Computed values

## L12 CrPt3 (Pm-3m)
PBEsol results
DOS within ~0.4 eV of EF: 1.088 states/eV per atom
DOS spin polarization near EF: 59.18 %
maximum site-projected spin moment: 2.652 μB
MCA energy (positive for easy-axis anisotropy): 0.000 meV per atom
Ku: 0.000 MJ/m³
orbital magnetic moment of the most magnetic element: 0.140 μB
lab value: ordered moment 2.88 μB (for Cr, polarized neutron diffraction)

## FeRuPtAl (F-43m)
r2SCAN results
density of states at the Fermi level with spin-orbit coupling: 0.37 per eV per atom
SOC-corrected cohesive energy: 5.44 eV per atom

## MnLi2I4 (I-42m)
r2SCAN+U+rVV10 results
shortest Mn–I distance: 2.72 Å
shortest Li–I distance: 2.79 Å

## CoRh5Zn4 (P4/mmm)
r2SCAN results
ρ × λ (worst axis): 41.2 ×10⁻¹⁶ Ω m²

## Sb6SeS5 (P1)
LDA results
calculated band gap: 0.00 eV

## CrB-type NiZr
r2SCAN results
modulus of rigidity: 38.9 GPa
Young's modulus E: 107 GPa
Poisson's ratio ν: 0.38
density: 7.52 g/cm^3
incompressibility K: 147 GPa
universal anisotropy index (5G_V/GR + KV/KR − 6): 4.9

## FeY7I12 (R-3)
HSE06 results
calculated smallest direct band-gap energy Eg,dir: 0.60 eV
calculated band gap with SOC: 0.44 eV

## IrCaP (I4_1md)
r2SCAN results
electric field gradient (EFG) Vzz at calcium nuclei: 1.32 ×10²¹ V/m²
Ca quadrupolar asymmetry parameter ηQ: 0.93
magnitude of the Ca quadrupole coupling constant: 1.30 MHz
highest pure quadrupole resonance frequency of calcium: 0.253 MHz
electric field gradient (EFG) Vzz at phosphorus nuclei: 2.23 ×10²¹ V/m²
P quadrupolar asymmetry parameter ηQ: 0.38

## monoclinic Ga2O3, biaxial ε∥ = -2%, (001) plane
r2SCAN results
unit-cell edge length a: 12.01 Å
unit cell dimension b: 2.978 Å
lattice constant c: 5.883 Å
density: 6.087 g/cm^3
nearest-neighbor distance averaged over all atoms: 1.851 Å
minimum first-shell coordination distance d_min of O: 1.824 Å
lab value: Ga2O3 (C2/m): a = 4.982, c = 13.433 Å (298 K, on the paper's own axes); unstrained Ga2O3 (β, C2/m): density 5.94 g/cm³

## Ni7W (P-6m2)
WC results
DOS within ~0.2 eV of EF: 1.003 states/eV per atom

## gamma′-AlCu3, dilute W dopant
r2SCAN results
remark: it replaces Cu; with a chemical potential of -0.07 eV for the replaced atom
solution enthalpy referenced to the pure solute element: 1.81 eV

## Mg3HgS4 (P-43m)
optB88-vdW results
wavenumber of the lowest-lying optical phonon at the Brillouin zone centre (negative if imaginary): 53.47 cm^-1

## C6FI2N3O6 (C2), under 2 GPa pressure
r2SCAN+D4 results
remark: doubtful
electron effective mass m*: 3.81 m₀

## GeI2 (R-3m)
r2SCAN+SOC results
valence-band spin splitting: 0.00 meV
α (VB spin splitting): 0.00 eV Å
spin splitting ΔCB: 0.00 meV
conduction-band spin-splitting constant α: 0.00 eV Å

## Sn2Ca5As6 (Pbam), oxygen incorporated on the arsenic sublattice (O_As), 4h site at (0.07, 0.39, 0.5)
HSE06 results
donor level (+/0) above Ev: 0.80 eV
donor ionization energy (+/0): 0.00 eV

## TiSn3O8 (Immm), interstitial Ti
r2SCAN with HSE06 band edges results
remark: further charges may be stable
ZPL energy for hole capture by the +3 charge state: 2.31 eV
lattice reorganization energy λ (h⁺ capture, initial q = +3): 1.16 eV
average phonon energy ⟨ħω⟩ for hole trapping at a defect of charge +3: 72 meV
HR factor S, lower limit (h⁺ capture, charge state +3): 16.1
PL peak position for radiative hole capture by the +3 charge state: 1.16 eV

## Zn2AcPAs4 (I-42m)
r2SCAN results
density: 6.089 g/cm^3
nearest-neighbor distance averaged over all atoms: 2.465 Å
unit-cell edge length a: 6.745 Å
lattice constant c: 8.255 Å
average distance from As to the nearest atom: 2.287 Å

## Co3Si4 (C2/m)
r2SCAN results
shortest Co–Si distance: 2.27 Å

## MoWS3Te, 2D sheet, biaxial in-plane strain ε = +0.8%
HSE06@PBE results
calculated minimum direct energy gap: 1.808 eV

## NiLa (Pnma)
r2SCAN results
calculated band gap: 0.00 eV
lab value: NiLa (Cmcm): band gap 0 eV (a metal, no gap)

## C17H17BrN2 (P-1)
r2SCAN+rVV10 results
⟨V_Bader⟩(C): 9.8 Å3
⟨V_Bader⟩(H): 6.5 Å3
⟨V_Bader⟩(N): 11.0 Å3
⟨V_Bader⟩(Br): 36.6 Å3

## Si3N4, Au migration by the interstitial mechanism, β-phase, charge -1
RPA+ on HSE06's orbitals results
remark: this method missed its lab check
migration barrier along [0 0 1]: 0.12 eV

## BaSbF7 (P-1)
r2SCAN results
Fröhlich α (electrons): 6.70
average longitudinal optical (LO) phonon energy: 30 meV

## C14H8Ag2N8 (P-1), electrons
HSE06+SOC results
max. power factor/τ (T = 300 K): 5.5 ×10¹⁰ W/(m K² s)
max. power factor/τ (T = 600 K): 11 ×10¹⁰ W/(m K² s)
max. power factor/τ (T = 900 K): 13 ×10¹⁰ W/(m K² s)

## Sn6P2TeSe3 (C2/m)
r2SCAN+rVV10 results
average QTAIM charge of Sn: 0.86 e
average QTAIM charge of P: -0.99 e
average QTAIM charge of Te: -0.63 e
average QTAIM charge of Se: -0.85 e

## EuB2S4 (P2_1/c)
r2SCAN results
modulus of rigidity: 28.6 GPa
Young's modulus E: 72.5 GPa
Poisson's ratio ν: 0.27
density: 3.86 g/cm^3
incompressibility K: 50.1 GPa
universal anisotropy index (5G_V/GR + KV/KR − 6): 0.82

## AlZrPd2 (R-3m)
r2SCAN results
atomic volume: 16.6 Å³/atom

## PtFrTeO6 (P312)
HSE06 results
calculated smallest direct band-gap energy Eg,dir: 1.17 eV

## AlCdCu4 (C2/m)
r2SCAN results
atomic volume: 13.3 Å³/atom

## Ga4Se4TeS (Pmm2)
r2SCAN results
atomic volume: 28.3 Å³/atom

## MnCrNb (Imma)
r2SCAN results
DOS at EF: 1.05 per eV per atom

## In2PdZr (Cmcm), (001) slab, 10.4 Å slab
HSE06 results
remark: doubtful: it includes the strain energy of another functional's geometry
surface energy γ: 1.51 J/m^2